Measurements on LiNb3O8 (P21/c) find a band gap of 3.71 eV (powder, diffuse reflectance). Calculations on LiNb₃O₈ (P2₁/c, No. 14) with r2SCANh yield a theoretical min. direct gap of 4.53 eV.
Calculations on Sr₂ZnSbAs (Cmc2₁, No. 36) with HSE06 hybrid DFT yield a theoretical min. direct gap of 0.76 eV, a theoretical band gap with SOC of 0.67 eV and a theoretical minimum direct band gap with spin-orbit coupling of 0.67 eV.
With r2SCAN meta-GGA, we obtain for K₃Ca(CO₃)(PO₄) (P2₁/m, No. 11) a theoretical min. direct gap of 5.08 eV.
Calculations on CoGaGeO₅ (P1̄, No. 2) with r2SCAN+U yield a theoretical min. direct gap of 2.36 eV.
With r2SCAN+rVV10, we obtain for C₁₆H₁₆N₂O₄S (P2₁, No. 4) a theoretical min. direct gap of 2.89 eV.
With HSE06 hybrid DFT, we obtain for BaCuMgF7 (P21/c) a theoretical min. direct gap of 3.59 eV.
With B3LYP, we obtain for alpha-LiIO₃ a theoretical min. direct gap of 5.78 eV.
Calculations on BaLa₂In₂Se₇ (Pbam, No. 55) (lattice parameters and atomic positions from r2SCAN+rVV10) with HISS yield a theoretical min. direct gap of 1.86 eV.
Calculations on SrCo6O11 (P63/mmc) with HSE06 hybrid DFT yield a theoretical min. direct gap of 1.28 eV.
In the lab, Ba3GeO (Pnma) shows an optical gap of 0.58 eV (at an unstated temperature, by diffuse reflectance, on a polycrystal). Calculations on orthorhombic antiperovskite Ba₃GeO with HSE06 hybrid DFT yield a theoretical min. direct gap of 0.64 eV.
With HSE06 hybrid DFT, we obtain for Mg₂ScWO₆ (P1, No. 1) a theoretical min. direct gap of 1.77 eV.
With HSE06 hybrid DFT, we obtain for SrCu₃Hf₄O₁₂ (Im3̄, No. 204) a theoretical min. direct gap of 3.90 eV and a theoretical band gap with SOC of 3.78 eV.
Calculations on C₁₂H₁₂N₂O₇ (P2₁2₁2, No. 18) with HSE06 hybrid DFT yield a theoretical min. direct gap of 4.35 eV and a theoretical band gap with SOC of 3.92 eV.
With HSE06 hybrid DFT, we obtain for ScSi₄B₁₈C (C2/m, No. 12) a theoretical min. direct gap of 1.74 eV and a theoretical band gap with SOC of 1.64 eV.
With HSE06 hybrid DFT, we obtain for RbLuO₂ (R3̄m, No. 166) a theoretical min. direct gap of 5.16 eV.
Calculations on Nd₂ScRhO₆ (P2₁/c, No. 14) with HSE06 hybrid DFT (remark: 4f levels left out) yield a theoretical min. direct gap of 3.68 eV.